Calculated properties

At the r²SCAN+rVV10 level, BaAgAs (P63/mmc) shows an rms vibrational amplitude of barium along a single axis at T = 298 K of 0.100 Å, an rms vibrational amplitude of silver along a single axis at T = 298 K of 0.108 Å and an rms vibrational amplitude of arsenic along a single axis at T = 298 K of 0.101 Å.
At the r2SCAN meta-GGA level, Ca4PdGe (C2/c) shows a ρλ product along the least favorable axis of 49.7 ×10⁻¹⁶ Ω m².
According to r2SCAN meta-GGA, La4Mn3RuSi4 (P-4m2) has a Mn–Si nearest-neighbor distance of 2.47 Å, a Ru–Si nearest-neighbor distance of 2.47 Å and a La–Si nearest-neighbor distance of 3.12 Å.
At the r2SCAN meta-GGA level, a defect pair of titanium replacing indium and an indium vacancy in bixbyite indium(III) oxide (Ia-3) shows a complex binding energy (Ti_In^1+ + V_In^3- → (Ti_In-V_In)^2-, energy released on pairing) of 1.56 eV.
At the r²SCAN+rVV10 level, C10H6BrNO2 (P-1) shows a B0 of 13 GPa.
At the r²SCAN+rVV10 level, C18H12CuIN6S2 (P-1) shows a bandgap pressure coefficient αP of 16.9 meV/GPa, a calculated band-gap deformation potential dE_g/d ln V of -0.16 eV, a calculated derivative of the smallest direct gap with respect to ln V of -0.32 eV and a bulk modulus under hydrostatic loading of 9.6 GPa.
At the HSE06 hybrid DFT level, ordered Ba0.5Ca0.5Mg (P4/mmm) (in the BaSrMg2 lattice) shows a calculated energy band gap of 0.0 eV.
At the r²SCAN+U level, KMgPuBr6 (P-31c) shows a magnitude of e²qQ/h at the Mg site of 0.428 MHz, a highest Mg NQR frequency of 0.125 MHz, a Vzz(Br) of -11.0 ×10²¹ V/m², a bromine electric field gradient (EFG) asymmetry parameter of 0.23, a magnitude of e²qQ/h at the Br site of 81.9 MHz and a highest Br NQR frequency of 41.3 MHz.
At the DFT (PBEsol) level, TiNbTaN3 (Cm) shows a lowest ω_opt(Γ) (< 0 if imaginary) of 190.0 1/cm, an electron-phonon interaction constant lambda of 0.291 and a conduction-electron mean free path at room temperature of 5.230 nm. In experiments on TiNbTaN3 (alloy, Fm-3m), the electron–phonon coupling constant is 0.61 (by McMillan's formula, McMillan formula from Tc and calorimetric Debye temperature).
According to r²SCAN+rVV10, RbGdBeTe3 (Cmcm) has an electron effective mass along a of 0.42 m_e, an electron effective mass along b of 1.2 m_e and an electron effective mass along c of 1.2 m_e.
According to HSE06 hybrid DFT, Ba4InNb3O12 (Im-3m) has a calculated band gap in one spin channel of 4.25 eV.
At the r²SCAN+SOC level, the (1 0 0) face of Y2Pt2In (P4/mbm) (t_film = 11.5 Å) (remark: doubtful) shows an average DOS within approximately ±0.2 eV of the Fermi level of 0.552 states/eV per atom.
At the DFT (PBEsol) level, Co3Pd (P-6m2) shows a net magnetization of 1.3 μB/atom.
According to r²SCAN+U, (VO)3(AsO4)2·2H2O (P-1) has a μ_0M_s of 0.15 T.
At the r2SCAN meta-GGA level, Co4Ni3 (P6_3/m) shows a 3d-projected local density of states at the Fermi level per eV per cobalt atom of 0.59 and a 3d-projected local density of states at the Fermi level per eV per nickel atom of 0.70.
According to r²SCAN+rVV10, Fm-3m KF(100) on Fm-3m RbF(100) has a work of separation of 0.200 J/m², a d_min (film–substrate) of 2.85 Å and an interface dipole of -0.0604 eV.